Germanium
Ionization energy: 7.90 eV

Iridium
Ionization energy: 8.97 eV

Aluminum
Ionization energy: 5.99 eV

Mercury
Ionization energy: 10.44 eV